First-principles data

Ni3Sb2Se2 (No. 12) / r²SCAN / K0 93 GPa
alpha-ZnP2 (P43212), -0.75% uniaxial strain along [001] / r2SCAN+D3(BJ) / average electronic part of the relative permittivity 9.021 / n∞ (orientational average) 3.003; vs experiment: unstrained ZnP2 (P41212): refractive index = 3.28 (single crystal, at 632.8 nm, in the basal plane, 293 K)
YNiAg (Cmcm) / PET-OMat-S (machine-learned potential) (remark: without LO-TO splitting) / highest phonon wavenumber at q = 0 (without LO–TO splitting) 181 cm^-1
(21-30) NaGeN surface (No. 186) / r²SCAN / E_surf 0.75 J/m2
BiSb3Te6 (No. 8) / r2SCAN+rVV10 / C46 9.6 GPa
C16H6O8Pb2 (C2/m) / r2SCAN+rVV10 / K0 34 GPa
Ca2HFCl2 (No. 115) / TPSS / hole eff. mass (directional harmonic avg.) 1.340 m_e
NaCuZnF6 (P-31c) / HSE06 / theoretical Eg (direct) 3.84 eV
BiSbTe (No. 62) / r2SCAN with spin–orbit coupling (remark: The undoped crystal's own electrons and holes change the coefficient by 10 μV/K or more up to 10²⁰ per cm³ at 300 K, up to 10²⁰ at 600 K and up to 10²¹ at 900 K, and the second set's often at heavier doping and lower temperature too. Those values, of which some even have their sign reversed, hang on the overlap, and on giving electrons and holes the same relaxation time. r2SCAN can close a real gap. HSE06 gives these bands no gap) / Sa (undoped, 300 K) -68 μV/K / Sa (undoped, 600 K) -104 μV/K / Sa (undoped, 900 K) -131 μV/K / intrinsic Seebeck coefficient along the b axis at 300 K 29 μV/K / intrinsic Seebeck coefficient along the b axis at 600 K 20 μV/K / intrinsic Seebeck coefficient along the b axis at 900 K 3 μV/K
Cr3Mn (No. 71) / r²SCAN / orbital-resolved DOS at EF for Cr 3d (eV⁻¹ per Cr atom) 0.47 / orbital-resolved DOS at EF for Mn 3d (eV⁻¹ per Mn atom) 0.48
D022-MgAl3 (I4/mmm) / HSEsol / mean atomic volume 17.4 Å³/atom
AgB3O5 (Pna21), at 600 K / r²SCAN / percentage ratio of third-order to harmonic forces under classical thermal sampling 15 / percentage contribution of four-phonon processes to the scattering of heat-carrying phonons 13 / percent of lattice heat conduction due to interband phonon tunneling 50